formula  space group  system  theory  remark  result  observed
NaLiMn3As3  R3m  -  r2SCAN meta-GGA  the magnetic order is undecided  largest atomic magnetic moment 4.06 μB; μ_0M_s 0.00 T; magnitude of the spin polarization at the Fermi level 0.0 %; energy gain of the FM state over the most stable alternative spin configuration -175 meV per magnetic atom  -
Rb2AgCuF6  I4/mmm  spin polarization neglected  r2SCAN meta-GGA  -  density 5.03 g cm⁻³; energy of cohesion 3.57 eV atom⁻¹; density of states at the Fermi level 0.241 per eV per atom  -
TaNbO5  Cm  -  r2SCAN+D4  -  wavenumber of the softest optical phonon 98 1/cm; frequency of the highest optical mode at the Γ point (LO–TO splitting included) 1003 1/cm; total width of the hyperbolic bands 807 1/cm; lowest polar transverse optical phonon frequency ω_TO 98 1/cm  -
TaNbC  P3m1  -  r2SCAN meta-GGA  -  heat of formation -0.68 eV atom⁻¹  -
hcp Cd  P63/mmc  -  revPBE+D3(BJ)  -  basal-plane ρλ 12.78 10⁻¹⁶ Ω m²; ρλ figure of merit for c-axis transport 10.56 10⁻¹⁶ Ω m²  -
Na8OF3  R-3m  -  r2SCAN+rVV10, for the best-conducting or the mean polarisation  -  lowest plasmon energy for the most conductive or the average polarisation 3.03 eV  -
ordered MgSe0.5S0.5  I-42d  -  GGA-PBE  -  atomic volume 24.9 Å^3/atom  -
indium(II) telluride  P6_3/mmc  -  r2SCAN meta-GGA  -  electron effective mass m* 0.26 m_e  InTe (tetragonal, I4/mcm): electron mass = 0.09 m_e
zinc-blende beryllium selenide  F-43m  -  r2SCAN+rVV10  -  net magnetic moment μ 0.00 μB per atom  -
YScInN3  -  slab model of the (010) surface, thickness: approx. 7 Å, indexing: ordered cell, substitution: Ga for outermost Y  HSE06 hybrid DFT  -  electron affinity χ 3.90 eV  -
Rb2LiFe2S4  C2/m  -  r2SCAN meta-GGA  -  density 3.23 g cm⁻³; decomposition energy (negative if stable) -14 meV per atom; energy of cohesion 3.82 eV atom⁻¹  -
ordered Sn0.5Ge0.5Se0.5Te0.5  R3m  (11-20) surface, 8.4 Å thin film  HSE06@PBE  -  computed electronic band gap 0.96 eV  -
Pb2ThO4  I4/mmm  -  HSE06 hybrid DFT  -  computed minimum vertical gap between the valence and conduction bands 2.83 eV; density 8.88 g cm⁻³; decomposition energy (negative if stable) 31 meV per atom  -
B2 PdCu  Pm-3m  +2% uniaxial strain along [110]  GGA-PBEsol  -  lowest zone-center optical phonon frequency (negative if imaginary) 214.1 1/cm; dimensionless electron–phonon coupling λ_el-ph 0.117; electron mean free path at 300 K 26.94 nm  -
Fe3MoO6  R3  -  r2SCAN meta-GGA  -  density 5.75 g cm⁻³; decomposition energy (negative if stable) 66 meV per atom; energy of cohesion 5.38 eV atom⁻¹  -
parascandolaite (potassium trifluoromagnesate)  -  -  GGA-PBEsol  -  density 3.152 g cm⁻³; average nearest-neighbour interatomic distance 2.159 Å; lattice parameter a 3.988 Å; Mg-site bond length averaged over the 6 nearest neighbours 1.994 Å  density = 3.2 g/cm³, a = 3.973 Å (perovskite, pseudocubic one-formula cell)
Tl2SnTe2  R-3m  -  HSE06 hybrid DFT  -  computed electronic band gap 0.24 eV  -
BiInTe3  C2/m  -  HSE06 hybrid DFT  -  computed electronic band gap 0.00 eV  -
Mn5RhPd2  R-3m  -  r2SCAN meta-GGA  -  heat of formation -0.34 eV atom⁻¹  -
ThZrN2  R-3m  -  r2SCAN meta-GGA  -  heat of formation -1.79 eV atom⁻¹  -
AgI  Fm-3m  -  r2SCAN+rVV10  -  density 6.97 g cm⁻³; decomposition energy (negative if stable) 13 meV per atom; energy of cohesion 2.57 eV atom⁻¹  AgI (iodargyrite, P63mc): density = 5.683 g/cm³ (X-ray); AgI (phase not stated): cohesive energy = 109 kcal/mol, or 2.36 eV per atom
ZrOS  P213  (001) surface, 8.5 Å film  HSE06@PBE  -  computed electronic band gap 3.25 eV  -
NiAs-type nickel monoselenide  -  -  r2SCAN+rVV10  -  atomic volume 15.1 Å^3/atom  volume = 15.55 Å³/atom (diffraction)
NaCl-type mercury(II) telluride  -  -  r2SCAN+rVV10  -  density 9.87 g cm⁻³; decomposition energy (negative if stable) 94 meV per atom; energy of cohesion 1.69 eV atom⁻¹; density of states at the Fermi level 0.60 per eV per atom  HgTe (F-43m): cohesive energy = 295 kJ/mol (heats of formation); HgTe (coloradoite, F-43m): density = 8.04 g/cm³
AgI2Cl  Cmc2_1  -  r2SCAN+rVV10  -  atomic volume 32.9 Å^3/atom  -
NaNbSe2  P6_3/mmc  -  GGA-PBEsol  -  lattice parameter a 3.515 Å; unit-cell parameter c 14.92 Å; density 5.696 g cm⁻³; average nearest-neighbour interatomic distance 2.683 Å  a = 3.476, c = 15.366 Å (diffraction)
Sn3Si5  P-4m2  -  r2SCAN meta-GGA  -  hole effective mass (harmonic mean over directions) 0.145 m_e  -
Mn5F14  P-1  -  r2SCAN+U  -  largest atomic magnetic moment 3.54 μB; μ_0M_s 0.99 T; magnitude of the spin polarization at the Fermi level 100 %; energy gain of the FM state over the most stable alternative spin configuration 11.9 meV per magnetic atom  -
Ti3OS  Pnma  spin polarization neglected  GGA-PBE  -  density 5.04 g cm⁻³; energy of cohesion 6.02 eV atom⁻¹; density of states at the Fermi level 0.75 per eV per atom  -
Be2(HPO3)(H2PO2)2  Cm  -  GGA-PBE  -  atomic volume 21.2 Å^3/atom  -
Cs2BaO2  P-3m1  -  r2SCAN+rVV10  -  heat of formation -1.84 eV atom⁻¹  -
AgTi4S8  P2/m  -  r2SCAN+rVV10  -  maximum plasma energy ħω_p 2.68 eV; plasma frequency ratio (largest/intermediate) 1.0  -